First-principles data

monoclinic gallium monosulfide (GaS) in No. 10, temperature: 300 | Boltzmann equation in the hybrid HSE06 | orientationally averaged κph at T = 300 K from the BTE with HSE06 force constants 10.39 W m⁻¹ K⁻¹ | lowest directional lattice thermal conductivity at 300 K from the Boltzmann transport equation with HSE06 5.10 W m⁻¹ K⁻¹ | ratio of maximum to minimum directional lattice thermal conductivity at 300 K from the Boltzmann transport equation with HSE06 3.40 | average phonon broadening relative to mode frequency at 300 K from the BTE with the HSE06 hybrid functional 0.91 % | relative coherence contribution to the lattice thermal conductivity at 300 K (BTE, HSE06) 1.25 % [measured: GaS (P63/mmc): thermal conductivity = 10 W/(m K) (single crystal, in the basal plane, 295 K, steady-state heat flow)]
tetragonal BeLiVO4 in No. 82 | r2SCAN meta-GGA (remark: without LO-TO splitting) | top zone-centre optical mode 890 cm^-1
monoclinic HoWO4Cl in No. 12 | r2SCAN meta-GGA | conduction-band density-of-states effective mass 1.4 m_0 | effective density of states for electrons at T = 300 K 4.1e+19 cm⁻³ | ΔE to next CB 0.44 eV | effective hole mass 1.7 m_0 | hole density-of-states effective mass 9.5 m_0 | VB effective density of states at 300 K 7.4e+20 cm⁻³
CMo2 in P-3m1 | HSE06 hybrid DFT | minimum optical phonon frequency ω_min at the Γ point (imaginary modes negative) 203.4 cm^-1
monoclinic zirconium(IV) oxide, Ge_Zr-Hf_Zr pair | PBE0 | charge-state transition level (+/0) referenced to the VBM 0.97 eV | charge-state transition level (0/2-) referenced to the VBM 4.09 eV
Cu2AgAu in Fm-3m | r2SCAN meta-GGA | Cu 3d partial density of states at the Fermi level per eV per Cu atom 0.094 | Ag 4d partial density of states at the Fermi level per eV per Ag atom 0.049 | Au 5d partial density of states at the Fermi level per eV per Au atom 0.073
tetragonal CsTlTe2 in No. 140 | r2SCAN+rVV10 shifted to the HSE06 gap | calculated offset of the absorption onset above the band gap 0.93 eV | lowest photon energy with direct absorption coefficient α_dir ≥ 10 μm⁻¹ 2.06 eV | direct-transition absorption coefficient α(589 nm) 15 per μm | η_max of an ideal 0.5 μm thick solar cell (direct transitions only) 10.8 %
monoclinic Bi2AsS2 in No. 12, at T = 600 K | r2SCAN+rVV10 | median mean free path of heat-carrying phonons 11 nm | median velocity of the phonons responsible for heat conduction 1.5 km/s | median lifetime of heat-carrying phonons 7.4 ps
AgSbSn in I4mm | DFT (PBEsol) | minimum optical phonon frequency ω_min at the Γ point (imaginary modes negative) 19.21 cm^-1
cubic Ba2YVO6 in No. 225 | r2SCAN meta-GGA | volumetric mass density 6.03 g/cc | E_compound − E_competing phases 99 meV/atom | cohesive energy of the solid 6.19 eV atom⁻¹
GaScIn2N4 in C2/m | HSE06 hybrid DFT | calculated smallest valence-to-conduction band gap at the same k-point 2.429 eV
monoclinic LiAcPuTe3 in No. 11 | r2SCAN+rVV10 | volume per atom 32.8 Å^3/atom
tetragonal ditantalum carbide (Ta2C) in No. 140 | vdW-DF3-opt2 | average DOS within approximately ±0.2 eV of the Fermi level 0.461 states/eV per atom
Pt5ZnBi in P4/mmm | r2SCAN meta-GGA | electronic density of states N(EF) with SO coupling 0.51 per eV per atom
monoclinic UTiBr6 in No. 12 | r2SCAN+U+rVV10 | effective mass of holes in the [101] direction 0.99 m_0 | b-axis hole mass mh,b 20 m_0 | effective mass of holes in the [10−1] direction 22 m_0
cubic magnesium thioindate (MgIn2S4) in No. 227, point defect Vac_In | r2SCAN with HSE06 band edges (remark: further charges may be stable) | charge-state transition level (3+/2+) referenced to the VBM 0.61 eV | charge-state transition level (3+/2+) under the CBM 2.13 eV | charge-state transition level (2+/+) referenced to the VBM 0.75 eV | charge-state transition level (2+/+) under the CBM 2.00 eV | charge-state transition level (+/-) referenced to the VBM 1.40 eV | charge-state transition level (+/-) under the CBM 1.35 eV
orthorhombic CdBeSe2 in No. 33, point defect Br_Se, on the 4a site, fractional coordinates 0.05, 0.6, 0.66 | r2SCAN with HSE06 band edges (remark: further charges may be stable) | charge-state transition level (+/-) referenced to the VBM 2.66 eV | charge-state transition level (+/-) under the CBM 0.16 eV
niobium titanium lead oxide glass (Nb0.67Ti0.2Pb0.13O2.205) | r2SCAN+rVV10 (remark: a learned potential made the glass) | κ_min (Cahill-Pohl, 300 K) 0.79 W m⁻¹ K⁻¹ | Cahill-Pohl minimum thermal conductivity at high temperature 0.85 W m⁻¹ K⁻¹ | longitudinal sound velocity vl 4.40 km/s | shear wave velocity 2.39 km/s
hexagonal Y3CuSnS7 in No. 173, point defect Vac_Cu^0, Cu-rich | r2SCAN meta-GGA | formation energy 1.40 eV
tetragonal CaPdAuAg in No. 119 | r2SCAN meta-GGA | lattice parameter along the a axis 4.236 Å | cell length c 8.344 Å | volumetric mass density 10.01 g/cc | average nearest-neighbor distance ⟨dNN⟩ 2.973 Å
single-layer PtSe2/TiC (100) | r2SCAN+rVV10 | unrelaxed W_sep 0.703 J m⁻² | vertical distance between the monolayer and the surface 2.72 Å | work function Φ of the contact 4.64 eV | change in vacuum level upon adsorption of the 2D material 0.120 eV
monoclinic Cu2NiGeO4 in No. 12, temperature: 300 | HSE06 hybrid DFT (remark: without scattering by spins) | lattice thermal conductivity along the most conductive direction at 300 K from the Boltzmann transport equation with HSE06 40.72 W m⁻¹ K⁻¹ | mean phonon thermal conductivity κph at 300 K for isotopically pure material (Boltzmann transport, HSE06) 29.69 W m⁻¹ K⁻¹ | a-axis lattice thermal conductivity at 300 K (BTE, HSE06) 39.91 W m⁻¹ K⁻¹ | lattice thermal conductivity along the b axis at 300 K from the Boltzmann transport equation with HSE06 24.74 W m⁻¹ K⁻¹ | lattice thermal conductivity along the c axis at 300 K (BTE, HSE06) 20.95 W m⁻¹ K⁻¹
P42/mnm RuO2 (100)/R-3m Bi2Te3 (0001) interface | r2SCAN+rVV10 | shortest interatomic distance across the interface 2.99 Å | potential step due to the interface dipole 0.61 eV
tetragonal VCu2 in No. 139 | r2SCAN meta-GGA | V 3d partial density of states at the Fermi level per eV per V atom 1.06 | Cu 3d partial density of states at the Fermi level per eV per Cu atom 0.16